Simulation summary

compound; symmetry; experiment; theory; remark; bulk over shear modulus; longitudinal sound speed [km/s]; transverse sound speed [km/s]; mean sound speed [km/s]; Debye temperature [K]; minimum lattice thermal conductivity [W/(m K)]
BaY4Al5; P4/mmm; -; DFT-r2SCAN; metallic, and in good metals electrons carry most of the heat; 1.81; 4.75; 2.68; 2.98; 302; 0.65
RbZn(SO4)Cl; P21/c; -; DFT-r2SCAN; -; 1.73; 3.31; 1.89; 2.10; 238; 0.57
beta-LiAsSe2; -; -; DFT-r2SCAN; -; 1.47; 3.14; 1.88; 2.08; 218; 0.48
rocksalt PbSe; Fm-3m; longitudinal speed of sound = 3200 m/s (300 K, ultrasonic pulse-echo), transverse speed of sound = 1750 m/s, or 1.75 km/s (300 K, ultrasonic pulse-echo), mean speed of sound = 1.805 km/s (polycrystal, 295 K, ultrasonic pulse-echo), Debye temperature = 138 K (cubic, single crystal); r2SCAN+rVV10; -; 1.78; 3.40; 1.93; 2.14; 208; 0.43